According to DFT (r2SCAN), Al₄RhRu₃ (I4/mmm, tetragonal) has a DOS(E_F) of 0.54 per eV per atom. At the DFT (r2SCAN) level, InAg₃Sc (Cmcm, orthorhombic) shows an EFG tensor eigenvalue V_zz for Sc of 0.59 ×10²¹ V/m², an asymmetry parameter of the electric field gradient at Sc of 0.97, a magnitude of C_Q(Sc) of 3.13 MHz, a Sc NQR frequency ν_NQR (highest line) of 0.604 MHz, an EFG tensor eigenvalue V_zz for In of 1.06 ×10²¹ V/m² and an asymmetry parameter of the electric field gradient at In of 0.52. According to DFT (r2SCAN), IrRh₂Y₅ (Pbam, orthorhombic) has a formation energy of -0.72 eV/atom. According to HSE06 + spin-orbit coupling, InBiS₂ (R3̄m, rhombohedral) has an intrinsic carrier concentration n_i at T = 300 K of 2.8e+21 cm⁻³, an intrinsic carrier concentration n_i at T = 600 K of 2.8e+21 cm⁻³ and an intrinsic carrier concentration n_i at T = 900 K of 2.9e+21 cm⁻³. According to optB88-vdW, Co₂B (I4/mcm, tetragonal) (under an applied pressure of 8 GPa) has an average DOS within approximately ±0.2 eV of the Fermi level of 1.039 states/eV per atom, a spin polarization near the Fermi level of -49.46 % and a largest single-site spin moment (m_max) of 0.864 Bohr magnetons. In the lab, Co2B (I4/mcm) at ambient pressure shows an ordered moment of 0.81 μB (single crystal, for Co, magnetometry). According to r²SCAN+rVV10 with HSE06 band edges, P vacancy in CuP2Se (Pbca) (site 8c at 0.2 0.52 1.0) (remark: further charges may be stable) has an unpaired electron count at charge 0 of 1, an unpaired electron count at charge -1 of 0.00 and an unpaired electron count at charge -2 of 1. At the DFT (r2SCAN) level, the (0001) surface of Ca2CuZn2P3 (P63/mmc) (ending in Zn over P, from the bulk band edges) shows a VBM depth below vacuum of 3.85 eV. At the r²SCAN+rVV10 level, Au₃Rb₂CsSb₂ (R3̄m, rhombohedral) (remark: without LO-TO splitting) shows an ω_max(Γ) of 189 1/cm. According to r²SCAN+rVV10, an In₆Cd₇Si₄As₁₆(110) slab (I4̄3m, cubic) has a surface energy per unit area of 0.62 J/m2. According to DFT (r2SCAN), Rh₂Ni₃Co₃ (Pmmn, orthorhombic) has a Co 3d projected DOS at the Fermi level (states/eV per Co atom) of 0.63, a Ni 3d projected DOS at the Fermi level (states/eV per Ni atom) of 0.72 and a Rh 4d projected DOS at the Fermi level (states/eV per Rh atom) of 0.38. According to DFT (r2SCAN), AlSbSSe₃ (P1, triclinic) has a volume of 29.4 Å³ per atom. According to r²SCAN+rVV10, R-3c LaAlO3(01-12) on I-4 Cu2ZnSnS4(100) has a smallest cross-interface atomic separation of 1.67 Å.